Calculated properties

Hf1 N3 Ta1 [R-3]
functional: DFT (r2SCAN)
cell volume per atom: 12 Å³ per atom

Ca3MgGe2O8 [P21/c]
functional: DFT (r2SCAN)
cell volume per atom: 13 Å³ per atom

ordered Ta1.5Nb0.5HfC3 [P3m1]
functional: hybrid DFT (HSE06)
cell volume per atom: 11 Å³ per atom

In2 Lu3 Y1 Zn2 [I4mm]
functional: SevenNet-l3i5 (machine-learned potential)
remark: doubtful: it relaxed to a cell whose proportions differ from the given one's by over 8%
cell volume per atom: 24 Å³ per atom

Ba2 Pd1 Rh1 Zn6 [Fm-3m]
functional: DFT (r2SCAN)
cell volume per atom: 23 Å³ per atom

Pb5SnS5Te [P3m1], -2% biaxial strain in the (11-20) plane
functional: rVV10
cell volume per atom: 29 Å³ per atom

Mo5 Pt1 [Cmmm]
functional: DFT (r2SCAN)
cell volume per atom: 16 Å³ per atom

Mo1 O4 Zn1 [P2/c], -1.5% uniaxial strain along [001]
functional: r2SCAN+D3(BJ)-ATM
cell volume per atom: 11 Å³ per atom
measured: unstrained Mo1 O4 Zn1 (P-1): volume 14.27 Å³/atom (diffraction)

ordered Ta1.5Nb1.5Zn [R-3], 2 + 2 superlattice
functional: SevenNet-0 (machine-learned potential)
cell volume per atom: 17 Å³ per atom

In1 La15 Mg4 [P4/mmm]
functional: DFT (r2SCAN)
cell volume per atom: 34 Å³ per atom

ZrTi2GeO8 [Cm], at 2.5 GPa
functional: rigid-ion Morse (force field)
cell volume per atom: 12 Å³ per atom

Li2 Ni1 O4 Si1 [Pc]
functional: r2SCAN+U
cell volume per atom: 10 Å³ per atom